Calculated properties

At the r²SCAN level, Sr₄IrAu intermetallic [No. 123] shows a total DOS at the Fermi energy calculated with SOC of 0.04 per eV per atom.
At the r2SCAN+rVV10 level, C₃₂H₂₀Co₂N₂O₈ [No. 12] shows a shortest H–C bond length of 1.08 Å, a shortest C–O bond length of 1.26 Å, a shortest N–C bond length of 1.34 Å, a dNN(C–C) of 1.38 Å and a shortest Co–O bond length of 1.88 Å.
At the AM05 level, In₃BP₃Sb [No. 38] shows a harmonic mean of the directional hole effective masses of 0.080 m₀.
At the B3LYP level, cerium nickel carbide (CeNiC₂) [No. 38] shows an a-axis length of 3.950 Å, a cell length b of 4.568 Å and a unit-cell parameter c of 6.212 Å. In the lab, CeNiC2 (Amm2) shows a = 3.876, b = 4.548, c = 6.161 Å (orthorhombic CeNiC2 type, 300 K, neutron powder diffraction, on the paper's own axes).
At the r²SCAN level, YCu2As2O4Se2 [C2/m] shows a hyperbolic bandwidth of 0.71 eV and an interband ε2 averaged over 800–2500 nm of 2.0.
According to GW (G0W0@HSE06), AgBS₂ [No. 4] has a theoretical energy gap of 2.48 eV.
According to r2SCAN+rVV10 with HSE06 band edges, the HfNBr/SnS vdW heterojunction has a ΔEc (HfNBr relative to SnS) of -1.108 eV.
At the r²SCAN level, Mg₈Rh₂Ga intermetallic [No. 12] shows a plasma frequency ωp of 3.89 eV, a root-mean-square Fermi velocity of 5.80 ×10⁵ m/s, a product of resistivity and mean free path of 20.4 ×10⁻¹⁶ Ω m², a minimum plasma frequency of 3.50 eV, an ωp,max of 4.14 eV and a resistivity–mean free path product along the best axis of 18.5 ×10⁻¹⁶ Ω m².
According to r²SCAN, Au8GaAl2 [C2/m] has an unscreened Drude plasma frequency ħω_p of 5.68 eV, a lowest unscreened intraband plasma energy over electric-field directions of 5.00 eV, a plasmonic FOM (−Re ε/Im ε) at 633 nm of 0.51, a total solar absorptance of an opaque surface of 30 %, a fraction of daylight transmitted by a 10-nm-thick film of 20 % and a hyperbolic bandwidth of 0.00 eV.
According to r²SCAN, barium strontium rhodium oxide (BaSr₂RhO₆) [No. 14] has a total magnetic moment per atom of 0.00 μB per atom.
At the r2SCAN+U level, potassium calcium chromium fluoride (KCaCrF₆) [No. 163] shows an electric field gradient Vzz at F of 7.46 ×10²¹ V/m² and an EFG asymmetry parameter η at the F site of 0.23.
According to r2SCAN+U, Reuss's bound at 300 K, praseodymium nickel manganese oxide (Pr₂NiMnO₆) [No. 14] has a bulk modulus at room temperature (Reuss average, r2SCAN+U) of 162.2 GPa.
At the HSE level, a substitutional Ga impurity at the Al site in amorphous O₀.₆₂₅Al₀.₂₅Si₀.₁₂₅ (site-averaged) (remark: this method missed its lab check; a learned potential made the glass; HSE06 spreads holes too much in silica) shows an Et − EV, vertical transition -1 → 0 of 2.80 eV, an E_CBM − ε_vert(-1→0) of 2.94 eV, an Et − EV, vertical transition -2 → -1 of 2.27 eV and an E_CBM − ε_vert(-2→-1) of 3.47 eV.
At the r2SCAN+rVV10 shifted to the HSE06 gap level, AcSeS [No. 14] shows a long-wavelength limit of the optical refractive index n∞ of 2.96, an ion-clamped dielectric constant of 8.75, a n(589 nm) of 4.50, a Δn(λ → ∞) of 0.755, a birefringence (λ = 589 nm) of 3.091 and a direct absorption onset at α = 1 μm⁻¹ of 2.10 eV.
At the r²SCAN level, Rb₄SiO₄ (rubidium orthosilicate) [No. 82] shows a D_calc of 3.84 g cm⁻³ and an E_coh per atom of 4.19 eV atom⁻¹.
According to LDA, titanium gallium carbide (Ti₆Ga₂C) [No. 123] (ε_[001] = -2%, uniaxial) has a mean atomic volume of 14.2 A^3/atom.
At the GGA-PBEsol level, a substitutional Mg impurity at the Ga site (site 1 of 2) in Ga₂Al₃P₃Sb₂ [No. 8] (site fraction 1/6) shows a substitutional energy of 0.00 eV.
At the HSE level, the (110) surface of IrCo2Ga [F-43m] (4.1 Å film) (remark: doubtful) shows a WF of 4.50 eV.
According to BLYP, L21 YPd₂In has a mean atomic volume of 20.7 A^3/atom.
According to r2SCAN+rVV10, C10H6O4 [Fdd2] has a formation enthalpy of -0.23 eV atom⁻¹.
At the r2SCAN's bands fitted to HSE06's (with spin-orbit coupling) level, barium zinc antimonide (Ba₂ZnSb₂) [No. 72] shows an E_CBM − E_VBM of the bands used (HSE06+SOC) of 0.59 eV.
At the QSGW with the vertex level, W₃TeO₁₂ [No. 1] shows a vertex-corrected QSGW band gap of 4.20 eV.
At the HSE level, BaMo₂(P₂O₇)₂ (010) [No. 15] (2 O (out of 6 O) termination above half a plane of Ba, 2 P, 4 O (out of 6 O) and 2 O, from the bulk band edges) shows a surface electron affinity (EA) of 1.32 eV.
According to PET-MAD-S 1.6 (machine-learned potential), In₃BN₂As₂ [No. 8] has a formation enthalpy of -0.03 eV atom⁻¹.